DFT results

Crystal  Space group  Case  Functional  Remark  Result  experiment
NaLiAu2S4  C2/m  -  DFT-r2SCAN  -  optical dielectric constant calculated with r2SCAN 8.04  -
MgIn2F4  I4/mmm  -  r2SCAN+rVV10  -  theoretical density 4.90 g cm⁻³; formation energy with respect to competing phases 122 meV atom⁻¹; E_coh 4.14 eV atom⁻¹  -
SnSSe  -  two-dimensional structure, bilayer, parallel stacking, S over Se  optB86b-vdW  -  interlayer binding energy Eb of the two sheets 0.208 J m-2  -
In2TiOBr4  P4mm  -  DFT-r2SCAN  -  volume 29.1 A^3/atom  -
Li2MgSiS4  Pmn2_1  -  time-dependent LDA  -  main peak position of the TDDFT energy-loss function 17.6 eV  -
LiAgTe2  Pnma  NM calculation  r2SCAN+rVV10  -  theoretical density 5.95 g cm⁻³; E_coh 2.89 eV atom⁻¹  -
Ti2WS8  Pm  -  r2SCAN+rVV10  -  net magnetic moment μ 0.00 μ_B/atom  -
KNaCaPb  F-43m  -  DFT-r2SCAN  -  net magnetic moment μ 0.00 μ_B/atom  -
CsAlVF6  F-43m  -  DFT-r2SCAN  -  theoretical density 4.15 g cm⁻³; formation energy with respect to competing phases 131 meV atom⁻¹; E_coh 4.90 eV atom⁻¹  -
Na2CuBe3P3  R3m  -  DFT-HSE06  -  Heyd–Scuseria–Ernzerhof (HSE06) bulk modulus B 61 GPa; shear modulus calculated with the HSE06 hybrid functional 39 GPa; Young's modulus calculated with HSE06 97 GPa  -
ScInN2  R-3m  -  DFT-PBEsol  -  lowest optical phonon frequency at Γ (imaginary shown as negative) 103.6 cm^-1; average high-frequency dielectric constant 9.895; isotropic average of the lattice thermal conductivity tensor at 300 K 9.131 W/mK; in-plane (⊥ c) lattice thermal conductivity at 300 K 10.74 W/mK; c-axis κ_lat at 300 K 5.908 W/mK; average lattice thermal conductivity of the isotopically pure crystal at 300 K 9.137 W/mK  -
Ba3Fe2O5Br2  I2_13  -  r2SCAN+rVV10  -  net magnetic moment μ 0.00 μ_B/atom  -
Cd3TeO6  R-3  -  r2SCAN+rVV10  -  volume 13.4 A^3/atom  -
Y2MgHfSb2  P-4m2  -  DFT-r2SCAN  -  resistivity ρ at 300 K 51.6 uOhm cm  -
WCo2Al  P4/mmm  -  DFT (LDA)  -  electronic density of states near the Fermi level (within about 0.2 eV) 0.431 states/eV per atom; Fermi velocity averaged over the Fermi surface 4.030 10⁵ m/s  -
Ba3TaO4(AsO4)  R3m  -  DFT-HSE06  -  calculated lowest direct bandgap 6.24 eV  -
K2MnO4  Fd-3m  -  r2SCAN+U  -  maximum local moment m_max 0.89 μ_B; μ_0M_s 0.10 T; lowest energy among non-FM spin configurations, referenced to FM 7 meV per magnetic atom  -
Ti2AgAl  P4/mmm  -  optB86b-vdW  -  theoretical density 5.90 g cm⁻³; formation energy with respect to competing phases 68 meV atom⁻¹; total DOS at the Fermi energy 1.18 per eV per atom  -
Nb2BrCl  P-6  -  r2SCAN+rVV10  -  theoretical density 5.06 g cm⁻³; formation energy with respect to competing phases 244 meV atom⁻¹; E_coh 4.80 eV atom⁻¹; total DOS at the Fermi energy 0.22 per eV per atom  -
zinc-blende InP  -  -1% [111] uniaxial strain  Vashishta (force field)  without LO-TO splitting  maximum zone-center phonon frequency (no LO-TO splitting) 325 cm^-1  unstrained InP (zinc blende, F-43m): highest zone-centre phonon 305 cm⁻¹ (single crystal, 300 K, Raman scattering)
Cs2CuAuSe6  C2  -  DFT-r2SCAN  -  theoretical density 5.28 g cm⁻³; formation energy with respect to competing phases 38 meV atom⁻¹; E_coh 2.95 eV atom⁻¹  -
C2H11P2O2N  P1  -  r2SCAN+D4  -  net magnetic moment μ 0.00 μ_B/atom  -
B2 PdCu  -  -  DFT-r2SCAN  -  resistivity ρ at 300 K 3.7 uOhm cm  resistivity 5.48 μΩ cm (polycrystal, 295 K, resistometry)
Ag6BiO8  Fm-3m  -  DFT-r2SCAN  -  current spin polarization (I_maj − I_min)/(I_maj + I_min) 0.0 %; ħω_p (minimum over directions) 2.18 eV; maximum directional plasma frequency ωp,max 2.18 eV; ρλ figure of merit 25.2 10⁻¹⁶ Ω m²; ρ0λ along the optimal transport axis 25.2 10⁻¹⁶ Ω m²; highest ρλ among the transport axes 25.2 10⁻¹⁶ Ω m²  -